First-principles data

Q: What does r2SCAN give for monoclinic Ta2Ni7 (C2/m, no. 12)?
A: The formation energy from the elements is -0.29 eV/atom.

Q: What does r²SCAN+rVV10 give for monoclinic Ba4BiAsBr2 (P2/m, no. 10)?
A: The formation energy from the elements is -1.78 eV/atom.

Task: estimate the BLYP result for B2 MgAg (Pm-3m).
Answer: formation energy from the elements -0.30 eV/atom
When it is measured, the formation enthalpy is -36.9 kJ/mol, or -0.191 eV per atom (at 273 K, by solution calorimetry).

Task: estimate the r2SCAN result for tetragonal Mg3HfAu4 (P4/mmm, no. 123).
Answer: formation energy from the elements -0.58 eV/atom